Computed values

compound; symmetry; case; method; remark; result; lab value
LuAsOI; P3̄m1; -; rev-vdW-DF2; -; ΔEf -1.99 eV/atom; -
KZnAs; P6₃/mmc; +1% uniaxial strain along [0001]; HSE06@PBE; -; calculated direct band gap 1.183 eV; -
NaSbIF3; P-1; -; r2SCAN; -; high-frequency dielectric constant ε∞ (r2SCAN) 3.67; -
TiSiC2; R3m; +2% biaxial strain in the (0001) plane; PBEsol; -; "lowest zone-center optical phonon frequency (negative if imaginary) 174.5 cm-1; lattice thermal conductivity (κxx + κyy + κzz)/3 at 300 K 96.77 W/m-K; 300 K lattice thermal conductivity (LTC) transverse to the c axis 114.7 W/m-K; c-axis κ_lat at 300 K 60.93 W/m-K; average lattice thermal conductivity of the isotopically pure crystal at 300 K 106.5 W/m-K"; -
CeAuSb₂; P4/nmm; -; r2SCAN; -; "theoretical density 9.48 g cm⁻³; atomization energy per atom 3.92 eV/atom"; -
ordered GeI₀.₅Cl₁.₅; P2₁/m; -; r2SCAN+rVV10; -; ΔEf -0.76 eV/atom; -
Li₂NbSbO₆; R3; -; r2SCAN; -; "theoretical density 4.79 g cm⁻³; atomization energy per atom 5.16 eV/atom"; -
KB2O3F; P3; -; r2SCAN; -; "theoretical density 2.61 g cm⁻³; energy relative to the most stable decomposition products 17 meV per atom; atomization energy per atom 5.94 eV/atom"; -
Na₂Ga₂SnS₆; Fdd2; -; r2SCAN+rVV10; -; average volume per atom 23.8 Å3/atom; -
Na₂S; R3m; -; r2SCAN; -; "theoretical density 1.92 g cm⁻³; energy relative to the most stable decomposition products 57 meV per atom; atomization energy per atom 2.92 eV/atom"; "Na2S (C1, Fm-3m): density = 1.856 g/cm³; Na2S (Fm-3m): cohesive energy = 204.7 kcal/mol"
Ba2Ca2TlBi; P4mm; -; r2SCAN; -; average volume per atom 39.9 Å3/atom; -
NiFe₂F₆; Cmmm; -; r2SCAN+U; -; "largest atomic magnetic moment 3.47 μB; μ_0M_s 0.22 T; ferromagnetic stabilization energy relative to the lowest competing magnetic order -18 meV per magnetic atom"; -
Cr₄TaN₅; P6̄m2; -; r2SCAN; -; "mh* along the heaviest direction 6.06 m_e; splitting between the top two valence bands at the VBM 1.06 eV; minimum CB to CB+1 separation ΔE_min around the CBM 0.01 eV; minimum splitting between the top two valence bands near the VBM 0.85 eV"; -
Li₂Cd₂O₃; C2/m; -; r2SCAN; -; q_Bader(O) -1.37 e; -
Fe2V2O5F3; Pm; -; r2SCAN+U; -; theoretical density 4.51 g cm⁻³; -
ordered AlAs₀.₅P₀.₅; P4̄m2; 3 + 3 superlattice; PW91; -; average volume per atom 22.1 Å3/atom; -
rock-salt NaF; Fm3̄m; -; PBE; -; electron effective mass m* 0.57 m_e; -
TlMnSe₂; I4̄m2; -; r2SCAN, from the Fermi surface; -; mean plasma frequency 2.76 eV; -
Ba₂PtAuBi₆; Fm3̄m; -; r2SCAN+rVV10; -; average volume per atom 34.4 Å3/atom; -
AgCuF₅; C2/c; -; r2SCAN; -; "largest atomic magnetic moment 1.06 μB; μ_0M_s 0.00 T"; -
Ca₂Fe₂SbO₈; C2; -; r2SCAN; -; "theoretical density 4.50 g cm⁻³; energy relative to the most stable decomposition products 58 meV per atom; atomization energy per atom 5.12 eV/atom"; -
CaMg₂Sb₂; P3̄m1; at 3 GPa; GW (G₀W₀@PBE); -; calculated band-gap energy 1.33 eV; -
cubic BaF₂; -; -; PBE; -; average volume per atom 20.9 Å3/atom; volume = 19.86 Å³/atom (diffraction)
ordered Sr₁.₅Ca₀.₅ZnN₂; Amm2; -; PBEsol; doubtful; "one-third of the trace of the high-frequency dielectric tensor 6.493; direction-averaged n(0) 2.548"; -
RhTe; P63/mmc; -; PET-OMAD-S (machine-learned potential); -; "isotropic shear modulus μ (Hill approximation) 36.73 GPa; E_Hill 101.0 GPa; C11 179.6 GPa; C12 115.4 GPa; C13 103.0 GPa; C33 210.5 GPa"; -
β-NiO(OH); C2/m; -; r2SCAN; -; average volume per atom 8.3 Å3/atom; -
C; -; isolated sheet, two layers, parallel, C over C; rev-vdW-DF2; -; interlayer binding energy of the bilayer 0.265 J/m²; -
Sr₄Ti₅P₂O₉; P4/mbm; -; r2SCAN; -; average volume per atom 13.7 Å3/atom; -
zinc-blende BeS; F4̄3m; +1.6% uniaxial strain along [111]; LDA; -; electron effective mass m* 0.35 m_e; -
TaFeAs; Pnma; compare: mixture; LDA against the same mixture; -; LDA decomposition energy (compound minus competing-phase mixture) -73 meV per atom; -
LiScSi; P4/nmm; -; anisotropic Eliashberg theory in PBEsol; -; anisotropic Eliashberg Tc 0.0 K; -
Rb2MnBr5; P4/mmm; -; r2SCAN+U; -; net spin moment 0.00 μB/atom; -